[r2SCAN+rVV10 shifted to the HSE06 gap] Mg5Te4S (I-4m2): ordinary-ray index of refraction at a wavelength of 589 nm = 2.35, index of refraction along c at a wavelength of 589 nm = 2.38
[HSE06] Y2NiZnSi2 (Pmm2) (remark: without LO-TO splitting): highest Γ-point phonon frequency = 360 1/cm
[r2SCAN] Rb2BiSbO4 (C2), +3% uniaxial strain along [100]: lowest optical phonon frequency at Γ (imaginary shown as negative) = 56.91 1/cm, average high-frequency dielectric constant = 3.564, mean long-wavelength refractive index = 1.888
[sX-LDA] LiVRhTl (F-43m), keeping the LiTaRhTl lattice: calculated min. direct gap = 0.625 eV
[HSE06] MnNi7 (Fm-3m): lowest optical phonon frequency at Γ (imaginary shown as negative) = 142.8 1/cm
[Boltzmann equation in r2SCAN+rVV10] ZnSb2 (I4_122) (remark: without scattering by electrons): κ_lat anisotropy (most conductive over least conductive direction) at room temperature in r2SCAN with a dispersion correction = 1.38, lowest directional κ_L at room temperature (r2SCAN+vdW) = 1.96 W/m·K, average κ_L at room temperature (BTE, r2SCAN) = 2.21 W/m·K
[MACE-MPA-0 (machine-learned potential)] Y4AlSiNO8 (P2_1/c): bulk modulus = 132 GPa
[r2SCAN+rVV10] Sr3Al2As4 (C2/c): net magnetization = 0.00 μB per atom
[r2SCAN] GdFeC2 (Amm2): electric field gradient V_zz at C = 2.08 ×10²¹ V/m², quadrupole asymmetry parameter for carbon = 0.66
[revTPSS] Nb5W (C2/m): N(E) within ~0.4 eV of E_F = 1.215 states/eV per atom
[r2SCAN] YbFeO3 (R3c): atomic volume = 11.5 A^3/atom; vs measured: YbFeO3 (Pnma): volume = 11.01 Å³/atom (diffraction)
[r2SCAN] LaNi2Sn2 (P2_1/m): atomic volume = 20.3 A^3/atom
[r2SCAN] BaPd2GaSn (P4/nmm): 5p-projected electron count per Ba site in the occupied bands = 6.0, occupied Ba 5p band centre relative to E_F = -13.46 eV, 4d-projected electron count per Pd site in the occupied bands = 9.4, occupied Pd 4d band centre relative to E_F = -3.17 eV, 4s-projected electron count per Ga site in the occupied bands = 1.4, occupied Ga 4s band centre relative to E_F = -6.14 eV
[r2SCAN] Ti4ZnSiN2 (P-6m2): modulus of rigidity = 106 GPa, tensile modulus = 263 GPa, ν = 0.24, D_calc = 5.14 g/cm3, bulk modulus B = 169 GPa, universal anisotropy index A^U = 0.04
[r2SCAN+rVV10] ordered CdTe0.75Se0.25 (P-43m), (100) slab: surface formation energy = 0.46 J m-2
[r2SCAN with HSE06 band edges] CaSc2TiO6 (R3), Ti vacancy, in the growth that favours it most: charge-state -3 formation energy (E_F at the VB maximum) = 11.58 eV, charge-state -4 formation energy (E_F at the VB maximum) = 13.77 eV
[HSE06] La3Pb4 (Immm): atomic volume = 33.9 A^3/atom
[HSEsol] ordered Ba0.6Sr0.4TiO3 (C2/m): ΔH_f = -3.36 eV per atom
[r2SCAN] La2NiOsO6 (P21/c): largest site-resolved magnetic moment = 1.58 Bohr magnetons, saturation magnetisation μ_0M_s = 0.00 T, E(lowest non-FM order) − E(FM) = -36 meV per magnetic atom
[r2SCAN with HSE06 band edges] PX-phase lead titanate, Pb interstitial (Pb_i) (remark: further charges may be stable): emission linewidth at room temperature for hole capture by the +1 charge state = 0.38 eV
[r2SCAN+rVV10] Pu2HBr3 (C2/m): net magnetization = 0.00 μB per atom
[r2SCAN] BaAuAl2Sn (I4mm): worst-axis ρ_0λ = 45.1 ×10⁻¹⁶ Ω m²
[r2SCAN+rVV10] AuNbF10 (P-1): E above hull = 0.0 meV atom⁻¹, cohesive energy E_c = 3.79 eV per atom, D_calc = 4.63 g/cm3, ΔH_f (incl. SOC) = -2.189 eV per atom
[r2SCAN with HSE06 band edges] film of VPd3 on 6H-SiC(000-1) (remark: this method failed its lab check): electron injection barrier = 1.16 eV, hole injection barrier = 1.75 eV